Computed values

| compound | space group | case | method | remark | result | experimental value |
|---|---|---|---|---|---|---|
| SrMg2Ga2 | I4/mmm, tetragonal | - | r2SCAN with the coupling to phonons | - | Sommerfeld constant γ from r2SCAN 6.39 mJ/(mol K²) | - |
| nickel oxide | P-3m1, trigonal | transition: Néel | r2SCAN linear response, mean field | - | Néel temperature in the mean-field approximation (linear response) 584 K | - |
| MgBeSe2 | I-42d, tetragonal | - | the Bethe-Salpeter equation (on r2SCAN's bands) | - | Eb^BSE (lowest singlet exciton) 0.163 eV; energy difference ΔE between the first non-dark singlet state and the lowest singlet state 163 meV | - |
| V2S5 | P2/m | at 3 GPa | rev-vdW-DF2 | - | cell volume per atom 20.4 Å^3/atom | - |
| CuPt-ordered Ga2AsP | - | - | r2SCAN | - | cell volume per atom 21.5 Å^3/atom | - |
| Ba2TeO5 | C2/c, monoclinic | - | r2SCAN | - | ΔEf -2.26 eV/atom | - |
| cadmium metagermanate | P-31c, trigonal | - | HSE06 | - | ΔEf -1.47 eV/atom | - |
| bismuth pentafluoride | I4/m, tetragonal | - | HSE06 | - | cell volume per atom 18.3 Å^3/atom | volume 15.26 Å³/atom (diffraction) |
| YThN2 | R-3m, rhombohedral | - | PBE | - | cell volume per atom 16.1 Å^3/atom | - |
| SrCaInN | Cmcm, orthorhombic | wavelength: 1064, thickness: 10 | PBEsol, for the best-conducting or the mean polarisation | above a zero of ε1 at 0.28 eV that is too damped to count | energy of the first plasmon for the polarisation of highest conductivity or averaged over polarisations 10.58 eV | - |
| WF3 | Pnma | - | r2SCAN+U+rVV10 | - | D_calc 7.09 g/cm3; E_hull (compound itself excluded from the hull) 10 meV atom⁻¹ | - |
| Mg2ZnO3 | P-3m1, trigonal | - | HSE06@PBE | - | computed minimum vertical band gap 5.392 eV | - |
| RhO2H | Pnnm | no spin | r2SCAN | - | D_calc 6.91 g/cm3; crystal binding energy relative to isolated atoms 4.38 eV/atom | - |
| NaSb(BO3)2 | R-3, rhombohedral | temperature: 300 | Boltzmann equation in r2SCAN | - | r2SCAN BTE lattice thermal conductivity at 300 K, averaged over x, y and z 11.99 W m-1 K-1 | - |
| rubidium ferrate | P-3m1, trigonal | - | r2SCAN+U | - | ΔEf -1.37 eV/atom | - |
| Mn2SeS | I-42d, tetragonal | - | HSE06 | - | computed band gap 3.37 eV | - |